* potassium tetrahydridozincate (Pnma): r²SCAN frequency of the highest phonon mode 1591 cm^-1, zone-center wavenumber νLO of the highest longitudinal mode 1591 cm^-1, phonon band centre 553 cm^-1, Debye temperature from the mean lattice vibrational frequency 1061 K, width of the largest phonon bandgap 683 cm^-1, energy of zero-point lattice vibrations 102.9 meV/atom
* δ-diyttrium trisulfide (P2₁/m): r²SCAN frequency of the highest phonon mode 365 cm^-1, zone-center wavenumber νLO of the highest longitudinal mode 365 cm^-1, phonon band centre 196 cm^-1, Debye temperature from the mean lattice vibrational frequency 377 K, width of the largest phonon bandgap 0 cm^-1, energy of zero-point lattice vibrations 36.5 meV/atom
* strontium metagermanate (C2/c): r²SCAN frequency of the highest phonon mode 901 cm^-1, zone-center wavenumber νLO of the highest longitudinal mode 888 cm^-1, phonon band centre 346 cm^-1, Debye temperature from the mean lattice vibrational frequency 663 K, width of the largest phonon bandgap 161 cm^-1, energy of zero-point lattice vibrations 64.3 meV/atom
* Mg2MnNb2O8 (C2/c): r²SCAN+U frequency of the highest phonon mode 851 cm^-1, phonon band centre 377 cm^-1, Debye temperature from the mean lattice vibrational frequency 724 K, width of the largest phonon bandgap 0 cm^-1, energy of zero-point lattice vibrations 70.2 meV/atom, isochoric specific heat capacity (298 K) 0.582 J g⁻¹ K⁻¹
* clinopyroxene MnCaSi₂O₆: r²SCAN+U frequency of the highest phonon mode 1145 cm^-1, zone-center wavenumber νLO of the highest longitudinal mode 1122 cm^-1, phonon band centre 454 cm^-1, Debye temperature from the mean lattice vibrational frequency 870 K, width of the largest phonon bandgap 154 cm^-1, energy of zero-point lattice vibrations 84.4 meV/atom
* Ba3Ir2O9 (R-3c): r²SCAN frequency of the highest phonon mode 755 cm^-1, phonon band centre 310 cm^-1, Debye temperature from the mean lattice vibrational frequency 594 K, width of the largest phonon bandgap 121 cm^-1, energy of zero-point lattice vibrations 57.6 meV/atom, isochoric specific heat capacity (298 K) 0.298 J g⁻¹ K⁻¹
* ZrMo2O8 (C2/m): r²SCAN+rVV10 frequency of the highest phonon mode 1007 cm^-1, phonon band centre 385 cm^-1, Debye temperature from the mean lattice vibrational frequency 739 K, width of the largest phonon bandgap 281 cm^-1, energy of zero-point lattice vibrations 71.6 meV/atom, isochoric specific heat capacity (298 K) 0.494 J g⁻¹ K⁻¹
* CoCs₂O₃ (Cmce): r²SCAN+U frequency of the highest phonon mode 723 cm^-1, zone-center wavenumber νLO of the highest longitudinal mode 723 cm^-1, phonon band centre 244 cm^-1, Debye temperature from the mean lattice vibrational frequency 469 K, width of the largest phonon bandgap 229 cm^-1, energy of zero-point lattice vibrations 45.4 meV/atom
* magnesium metasilicate perovskite: r²SCAN frequency of the highest phonon mode 945 cm^-1, zone-center wavenumber νLO of the highest longitudinal mode 945 cm^-1, phonon band centre 486 cm^-1, Debye temperature from the mean lattice vibrational frequency 932 K, width of the largest phonon bandgap 0 cm^-1, energy of zero-point lattice vibrations 90.4 meV/atom; vs experiment: Debye temperature = 1090 K (perovskite, from elastic constants, low-temperature value, sound velocities)
* MnBiSe₂I (C2/m): r²SCAN+rVV10 frequency of the highest phonon mode 215 cm^-1, zone-center wavenumber νLO of the highest longitudinal mode 215 cm^-1, phonon band centre 110 cm^-1, Debye temperature from the mean lattice vibrational frequency 210 K, width of the largest phonon bandgap 0 cm^-1, energy of zero-point lattice vibrations 20.4 meV/atom
* IrGd₆O₁₂ (R3̄): r²SCAN frequency of the highest phonon mode 697 cm^-1, phonon band centre 310 cm^-1, Debye temperature from the mean lattice vibrational frequency 594 K, width of the largest phonon bandgap 38 cm^-1, energy of zero-point lattice vibrations 57.6 meV/atom, isochoric specific heat capacity (298 K) 0.289 J g⁻¹ K⁻¹
* NiCu₄Si₂S₇ (P1): r²SCAN (remark: may be too low, without LO-TO splitting) frequency of the highest phonon mode 540 cm^-1
* C₆H₇NS (Pc): r²SCAN+rVV10 frequency of the highest phonon mode 3174 cm^-1, phonon band centre 1173 cm^-1, Debye temperature from the mean lattice vibrational frequency 2251 K, width of the largest phonon bandgap 923 cm^-1, energy of zero-point lattice vibrations 218.2 meV/atom, isochoric specific heat capacity (298 K) 1.05 J g⁻¹ K⁻¹
* RbNb2PS10 (Pc): r²SCAN frequency of the highest phonon mode 641 cm^-1, zone-center wavenumber νLO of the highest longitudinal mode 640 cm^-1, phonon band centre 253 cm^-1, Debye temperature from the mean lattice vibrational frequency 486 K, width of the largest phonon bandgap 97 cm^-1, energy of zero-point lattice vibrations 47.1 meV/atom
* diarsenic pentasulfide (Fdd2): r²SCAN+rVV10 frequency of the highest phonon mode 507 cm^-1
* Bi₂CaO₄ (C2/m): r²SCAN+rVV10 frequency of the highest phonon mode 575 cm^-1, zone-center wavenumber νLO of the highest longitudinal mode 575 cm^-1, phonon band centre 273 cm^-1, Debye temperature from the mean lattice vibrational frequency 523 K, width of the largest phonon bandgap 0 cm^-1, energy of zero-point lattice vibrations 50.7 meV/atom
* La2O3 (R-3c): r²SCAN frequency of the highest phonon mode 546 cm^-1, zone-center wavenumber νLO of the highest longitudinal mode 546 cm^-1, phonon band centre 244 cm^-1, Debye temperature from the mean lattice vibrational frequency 469 K, width of the largest phonon bandgap 0 cm^-1, energy of zero-point lattice vibrations 45.5 meV/atom; vs experiment: La2O3 (P-3m1): Debye temperature = 433 K
* Zn(HSO4)2 (P21/c): r²SCAN frequency of the highest phonon mode 3272 cm^-1, zone-center wavenumber νLO of the highest longitudinal mode 3272 cm^-1, phonon band centre 683 cm^-1, Debye temperature from the mean lattice vibrational frequency 1310 K, width of the largest phonon bandgap 1815 cm^-1, energy of zero-point lattice vibrations 127.0 meV/atom
* Pd₂BaAs₂ (I4/mmm): r²SCAN frequency of the highest phonon mode 207 cm^-1, phonon band centre 121 cm^-1, Debye temperature from the mean lattice vibrational frequency 232 K, width of the largest phonon bandgap 0 cm^-1, energy of zero-point lattice vibrations 22.5 meV/atom, isochoric specific heat capacity (298 K) 0.242 J g⁻¹ K⁻¹; vs experiment: Pd2BaAs2 (ThCr2Si2-type tetragonal, I4/mmm): Debye temperature = 144 K (single crystal, calorimetric, specific heat)
* hexagonal diiron phosphide: r²SCAN frequency of the highest phonon mode 468 cm^-1, phonon band centre 253 cm^-1, Debye temperature from the mean lattice vibrational frequency 486 K, width of the largest phonon bandgap 13 cm^-1, energy of zero-point lattice vibrations 47.1 meV/atom, isochoric specific heat capacity (298 K) 0.457 J g⁻¹ K⁻¹
* PdSr₂BaO₅ (Immm): r²SCAN (remark: has imaginary modes; may be too low, without LO-TO splitting) frequency of the highest phonon mode 763 cm^-1
* Sr2Zn2O2TeSe (P3m1): r²SCAN frequency of the highest phonon mode 594 cm^-1, zone-center wavenumber νLO of the highest longitudinal mode 594 cm^-1, phonon band centre 193 cm^-1, Debye temperature from the mean lattice vibrational frequency 369 K, width of the largest phonon bandgap 139 cm^-1, energy of zero-point lattice vibrations 35.8 meV/atom
* C15 Ir₂La: r²SCAN frequency of the highest phonon mode 188 cm^-1, phonon band centre 107 cm^-1, Debye temperature from the mean lattice vibrational frequency 205 K, width of the largest phonon bandgap 0 cm^-1, energy of zero-point lattice vibrations 19.9 meV/atom, isochoric specific heat capacity (298 K) 0.140 J g⁻¹ K⁻¹
* Sr3CoN3 (P63/m): r²SCAN (remark: may be too low, without LO-TO splitting) frequency of the highest phonon mode 634 cm^-1